Calculated properties

crystal & space group & observed & functional & remark & B/G & longitudinal acoustic velocity [km/s] & transverse wave speed c$_T$ [km/s] & Debye sound velocity v$_D$ [km/s] & characteristic Debye temperature Θ [K] & minimum lattice thermal conductivity [W/(m·K)] \\
\hline
GaMoO$_4$ & I4$_1$md & - & r2SCAN+U & - & 2.11 & 7.75 & 4.18 & 4.66 & 632 & 1.9 \\
NbBSe & R$\bar{3}$m & - & r2SCAN+rVV10 & metallic, and in good metals electrons carry most of the heat & 1.50 & 4.67 & 2.77 & 3.07 & 369 & 0.93 \\
CaScAu$_4$ & P4/mmm & - & r2SCAN & metallic, and in good metals electrons carry most of the heat & 2.70 & 3.45 & 1.72 & 1.93 & 212 & 0.53 \\
Hf$_5$Sn$_3$ & P6$_3$/mcm & - & r2SCAN & metallic, and in good metals electrons carry most of the heat & 2.25 & 4.03 & 2.13 & 2.38 & 254 & 0.59 \\
SrScCu10 & Pmmm & - & r2SCAN & metallic, and in good metals electrons carry most of the heat & 2.55 & 4.77 & 2.42 & 2.71 & 330 & 0.89 \\
Sc$_2$NbZn & P4/mmm & - & r2SCAN & metallic, and in good metals electrons carry most of the heat & 1.97 & 5.37 & 2.95 & 3.29 & 364 & 0.87 \\
Sc$_3$RuPd$_2$Ga$_3$ & P$\bar{6}$2m & - & r2SCAN & metallic, and in good metals electrons carry most of the heat & 2.82 & 5.06 & 2.48 & 2.79 & 324 & 0.85 \\
Ca4Te3S & P2/c & - & r2SCAN+rVV10 & - & 1.50 & 4.62 & 2.74 & 3.04 & 292 & 0.59 \\
Fe$_5$Zn & Cmmm & - & r2SCAN & metallic, and in good metals electrons carry most of the heat & 2.54 & 5.53 & 2.81 & 3.15 & 410 & 1.2 \\
La$_8$YIn$_2$ & Immm & - & r2SCAN & metallic, and in good metals electrons carry most of the heat & 3.02 & 2.76 & 1.32 & 1.49 & 135 & 0.28 \\
Gd$_2$Cl$_3$ & C2/m & - & r2SCAN+rVV10 & - & 1.73 & 3.36 & 1.92 & 2.13 & 213 & 0.45 \\
Fe$_4$CoSi & P4/mmm & - & r2SCAN & metallic, and in good metals electrons carry most of the heat & 1.93 & 6.58 & 3.64 & 4.06 & 541 & 1.5 \\
KCd13 & Fm-3c & - & r2SCAN & metallic, and in good metals electrons carry most of the heat & 1.64 & 3.46 & 2.01 & 2.23 & 231 & 0.50 \\
gamma-brass Co$_2$Zn$_{11}$ & - & - & r2SCAN & metallic, and in good metals electrons carry most of the heat & 2.07 & 4.83 & 2.62 & 2.92 & 367 & 1.0 \\
BaCa & P4/nmm & - & r2SCAN & metallic, and in good metals electrons carry most of the heat & 1.79 & 2.68 & 1.51 & 1.68 & 132 & 0.22 \\
CuAlCr$_4$Se$_8$ & F$\bar{4}$3m & - & r2SCAN & - & 2.08 & 4.95 & 2.68 & 2.99 & 325 & 0.76 \\
Hf3Zr2Co2 & C2/m & - & r2SCAN & metallic, and in good metals electrons carry most of the heat & 2.38 & 4.17 & 2.16 & 2.42 & 270 & 0.66 \\
LuNi$_5$ & P6/mmm & - & r2SCAN & metallic, and in good metals electrons carry most of the heat & 2.06 & 5.32 & 2.88 & 3.22 & 408 & 1.1 \\
NiPt2Cu & P4/mmm & - & r2SCAN & metallic, and in good metals electrons carry most of the heat & 2.79 & 4.54 & 2.24 & 2.51 & 315 & 0.89 \\
ZnRuTaO6 & P42nm & - & r2SCAN & - & 2.43 & 6.58 & 3.39 & 3.80 & 507 & 1.5 \\
Ti$_6$ZnTe$_2$ & P$\bar{6}$2m & - & r2SCAN & metallic, and in good metals electrons carry most of the heat & 2.18 & 5.55 & 2.96 & 3.30 & 376 & 0.93 \\
Mn2PdS4 & Fd-3m & - & r2SCAN & metallic, and in good metals electrons carry most of the heat & 3.03 & 5.04 & 2.41 & 2.71 & 309 & 0.81 \\
C$_7$H$_{16}$F$_3$NO$_3$S & P$\bar{1}$ & - & r2SCAN+rVV10 & - & 2.16 & 3.34 & 1.79 & 2.00 & 284 & 0.88 \\
Ba2RuRhGe2 & P-4m2 & - & r2SCAN+rVV10 & metallic, and in good metals electrons carry most of the heat & 1.41 & 2.98 & 1.80 & 1.99 & 200 & 0.42 \\
Mg2GaVO6 & R3 & - & r2SCAN & - & 2.89 & 5.86 & 2.85 & 3.21 & 443 & 1.4 \\
Ta$_{14}$NbAl & Cmmm & - & r2SCAN & metallic, and in good metals electrons carry most of the heat & 3.33 & 4.21 & 1.95 & 2.19 & 250 & 0.66 \\
ThAgPO & P4/nmm & - & r2SCAN & - & 1.92 & 4.83 & 2.68 & 2.98 & 342 & 0.84 \\
Ni$_9$Ga$_2$Sn & P4/mmm & - & r2SCAN & metallic, and in good metals electrons carry most of the heat & 2.19 & 5.79 & 3.09 & 3.45 & 454 & 1.3 \\
La$_2$Pd$_2$Au & Cmmm & - & r2SCAN & metallic, and in good metals electrons carry most of the heat & 4.57 & 3.31 & 1.36 & 1.54 & 159 & 0.40 \\
2H-BaMnO$_3$ & P6$_3$/mmc & BaMnO3 (15R hexagonal perovskite, R-3m): Debye temperature 358 K (ceramic, calorimetric, relaxation calorimetry) & r2SCAN+U & - & 3.52 & 4.68 & 2.13 & 2.40 & 298 & 0.87 \\
Y$_2$RhAg & P4/mmm & - & r2SCAN & metallic, and in good metals electrons carry most of the heat & 3.08 & 4.14 & 1.97 & 2.22 & 236 & 0.57 \\
TiCrPt$_6$ & P4/mmm & - & r2SCAN & metallic, and in good metals electrons carry most of the heat & 2.32 & 4.68 & 2.45 & 2.74 & 331 & 0.88 \\